1. Ru3Ge (P6_3/mmc, #194): PBEsol+DMFT electronic heat capacity coefficient γ 19.820 mJ/(mol K²)
2. Sc2MgRuC (P4/mmm, #123): r²SCAN energy above hull 37 meV/atom, cohesive energy 5.17 eV/atom, states at Fermi level 0.33 per eV per atom, unenhanced Sommerfeld coefficient 3.85 mJ/(mol K²), density 4.52 g/cm³
3. Ba2Ag6As5 (I4/mmm, #139): r²SCAN energy above hull 36 meV/atom, cohesive energy 3.18 eV/atom, states at Fermi level 0.21 per eV per atom, unenhanced Sommerfeld coefficient 6.4 mJ/(mol K²), density 7.28 g/cm³
4. Hf2Ti2Fe3Ir (P4mm, #99), superlattice, 2/2 stacking: PBEsol+DMFT electronic heat capacity coefficient γ 23.016 mJ/(mol K²)
5. Sn2AsSe (R-3m, #166): r²SCAN+rVV10 energy above hull 56 meV/atom, cohesive energy 3.40 eV/atom, states at Fermi level 0.52 per eV per atom, unenhanced Sommerfeld coefficient 4.92 mJ/(mol K²), density 6.54 g/cm³, formation energy with spin-orbit coupling -0.223 eV/atom
6. BaPr2CoS5 (I4/mcm, #140): r²SCAN isochoric heat capacity (50 K) 72.0 J/(mol K), isochoric heat capacity (100 K) 142.2 J/(mol K), isochoric heat capacity (200 K) 193.5 J/(mol K), isochoric heat capacity (298 K) 208.8 J/(mol K), isochoric heat capacity (600 K) 220.5 J/(mol K), isochoric heat capacity (1000 K) 223.2 J/(mol K)
7. BaCuIn2Ge (I4mm, #107): r²SCAN energy above hull 7 meV/atom, cohesive energy 3.36 eV/atom, states at Fermi level 0.28 per eV per atom, unenhanced Sommerfeld coefficient 3.35 mJ/(mol K²), density 6.85 g/cm³
8. Y3NiSn3 (Imm2), element: Sn: r²SCAN+rVV10, harmonic, at constant volume harmonic heat capacity at 298 K by r2SCAN 168.7 J/(mol K)
9. TaNiAl (Imma): PBEsol+DMFT electronic heat capacity coefficient γ 7.578 mJ/(mol K²)
10. Cs3KPu2Br9 (P-1, #2): r²SCAN+U energy above hull 6 meV/atom, states at Fermi level 0.47 per eV per atom, unenhanced Sommerfeld coefficient 16.5 mJ/(mol K²), density 4.33 g/cm³, states at Fermi level with spin-orbit coupling 0.53 per eV per atom
11. CaY2Ni (P4/mmm, #123): r²SCAN energy above hull 88 meV/atom, cohesive energy 3.85 eV/atom, states at Fermi level 0.73 per eV per atom, unenhanced Sommerfeld coefficient 6.84 mJ/(mol K²), density 4.09 g/cm³
12. HfNbAl2 (P4/mmm, #123): r²SCAN energy above hull 90 meV/atom, cohesive energy 5.37 eV/atom, states at Fermi level 0.49 per eV per atom, unenhanced Sommerfeld coefficient 4.56 mJ/(mol K²), density 7.68 g/cm³, formation energy with spin-orbit coupling -0.382 eV/atom
13. NiAs-type IrSn (P6_3/mmc, #194): r²SCAN lowest optical phonon at the zone centre (negative if imaginary) 102.8 cm⁻¹, mean linear thermal expansion coefficient at 300 K 7.399 10⁻⁶/K, thermal expansion coefficient across the c axis at 300 K 7.504 10⁻⁶/K, thermal expansion coefficient along the c axis at 300 K 7.190 10⁻⁶/K, mean Grüneisen parameter at 300 K 1.824, heat capacity at constant pressure at 300 K 49.28 J/(mol K)
14. Ba6Ag5In (Immm, #71): r²SCAN energy above hull 43 meV/atom, cohesive energy 2.69 eV/atom, states at Fermi level 0.85 per eV per atom, unenhanced Sommerfeld coefficient 24.1 mJ/(mol K²), density 5.86 g/cm³
15. KAg2IrCl6 (R-3, #148): r²SCAN+rVV10 isochoric heat capacity (50 K) 97 J/(mol K), isochoric heat capacity (100 K) 166 J/(mol K), isochoric heat capacity (200 K) 219 J/(mol K), isochoric heat capacity (298 K) 235 J/(mol K), isochoric heat capacity (600 K) 246 J/(mol K), isochoric heat capacity (1000 K) 248 J/(mol K)
16. double perovskite Sr2TiMoO6 (Fm-3m, #225): PBEsol+DMFT electronic heat capacity coefficient γ 26.48 mJ/(mol K²)
17. TiTa6C3S6 (C2/m, #12): r²SCAN energy above hull 17 meV/atom, cohesive energy 6.93 eV/atom, states at Fermi level 0.32 per eV per atom, unenhanced Sommerfeld coefficient 12.0 mJ/(mol K²), density 9.10 g/cm³, formation energy with spin-orbit coupling -1.115 eV/atom
18. rock-salt SrSe (Fm-3m): r²SCAN+rVV10, harmonic ratio of the lowest phonon gap's upper edge to its lower (1 if there is no gap) by r2SCAN 1, zero-point energy by r2SCAN 22.4 meV per atom, vibrational entropy at 298 K by r2SCAN 80.2 J/(mol K)
19. Zr2RhPt9 (P4/mmm, #123): r²SCAN energy above hull 45 meV/atom, cohesive energy 6.38 eV/atom, states at Fermi level 0.73 per eV per atom, unenhanced Sommerfeld coefficient 20.5 mJ/(mol K²), density 17.79 g/cm³, formation energy with spin-orbit coupling -0.698 eV/atom
20. ScNi2P2 (I4/mmm, #139): PBEsol+DMFT electronic heat capacity coefficient γ 3.595 mJ/(mol K²)
21. olivine-type Tm2ZnS4: r²SCAN isochoric heat capacity (50 K) 47.6 J/(mol K), isochoric heat capacity (100 K) 99.4 J/(mol K), isochoric heat capacity (200 K) 146.3 J/(mol K), isochoric heat capacity (298 K) 160.3 J/(mol K), isochoric heat capacity (600 K) 170.8 J/(mol K), isochoric heat capacity (1000 K) 173.6 J/(mol K)
22. chalcopyrite AgAlSe2, temperature: 300: PET-OMAD, anharmonic (SCPH), at 300 K, on a structure that the potential relaxed and DFT didn't volume at 300 K by SCPH in a learned potential 24.22 Å³ per atom, vibrational entropy at 300 K by SCPH in a learned potential 151.6 J/(mol K) [experiment: volume = 23.83 Å³/atom (diffraction)]
23. Bi2RuO7 (Cmcm, #63): PET-MAD, harmonic, at constant volume, on a structure that the potential relaxed and DFT didn't harmonic heat capacity at 298 K by a learned potential 198 J/(mol K)
24. BaCuSi2P3 (P2_1/m, #11): r²SCAN isochoric heat capacity (50 K) 44.8 J/(mol K), isochoric heat capacity (100 K) 85.4 J/(mol K), isochoric heat capacity (200 K) 132.3 J/(mol K), isochoric heat capacity (298 K) 151.9 J/(mol K), isochoric heat capacity (600 K) 168.0 J/(mol K), isochoric heat capacity (1000 K) 172.2 J/(mol K)
25. BaNiSn3 (I4mm): r²SCAN vibrational entropy (50 K) 32.0 J/(mol K), vibrational entropy (100 K) 88.0 J/(mol K), vibrational entropy (200 K) 164.0 J/(mol K), vibrational entropy (298 K) 212.0 J/(mol K), vibrational entropy (600 K) 298.0 J/(mol K), vibrational entropy (1000 K) 361.0 J/(mol K)
26. LaMg2Ge2 (I4/mmm, #139): r²SCAN energy above hull 18 meV/atom, cohesive energy 3.65 eV/atom, states at Fermi level 0.44 per eV per atom, unenhanced Sommerfeld coefficient 5.25 mJ/(mol K²), density 4.93 g/cm³
27. K3Sb (P6_3/mmc, #194): PET-OMAD-S (machine-learned potential) lowest optical phonon at the zone centre (negative if imaginary) 35.28 cm⁻¹, mean linear thermal expansion coefficient at 300 K 42.87 10⁻⁶/K, thermal expansion coefficient across the c axis at 300 K 36.46 10⁻⁶/K, thermal expansion coefficient along the c axis at 300 K 55.69 10⁻⁶/K, mean Grüneisen parameter at 300 K 1.607, heat capacity at constant pressure at 300 K 104.40 J/(mol K)
28. Y4Ni2C5 (Pmm2, #25): r²SCAN energy above hull 0.0 meV/atom, cohesive energy 6.28 eV/atom, states at Fermi level 0.24 per eV per atom, unenhanced Sommerfeld coefficient 6.2 mJ/(mol K²), density 5.67 g/cm³
29. Pd2CoCuIn8 (I4/mmm, #139): PBEsol+DMFT electronic heat capacity coefficient γ 17.71 mJ/(mol K²)
30. Mg(H2SO4)2(HSO4)2 (P2_1/c, #14): r²SCAN+rVV10 isochoric heat capacity (50 K) 78 J/(mol K), isochoric heat capacity (100 K) 157 J/(mol K), isochoric heat capacity (200 K) 267 J/(mol K), isochoric heat capacity (298 K) 351 J/(mol K), isochoric heat capacity (600 K) 505 J/(mol K), isochoric heat capacity (1000 K) 586 J/(mol K)
31. NiAu7 (Fm-3m, #225): r²SCAN energy above hull 73 meV/atom, cohesive energy 3.50 eV/atom, states at Fermi level 0.34 per eV per atom, unenhanced Sommerfeld coefficient 6.40 mJ/(mol K²), density 17.84 g/cm³, formation energy with spin-orbit coupling 0.063 eV/atom
32. Pd7Cu (Fm-3m, #225): r²SCAN isochoric heat capacity (50 K) 64.8 J/(mol K), isochoric heat capacity (100 K) 140.0 J/(mol K), isochoric heat capacity (200 K) 181.6 J/(mol K), isochoric heat capacity (298 K) 191.2 J/(mol K), isochoric heat capacity (600 K) 197.6 J/(mol K), isochoric heat capacity (1000 K) 198.4 J/(mol K)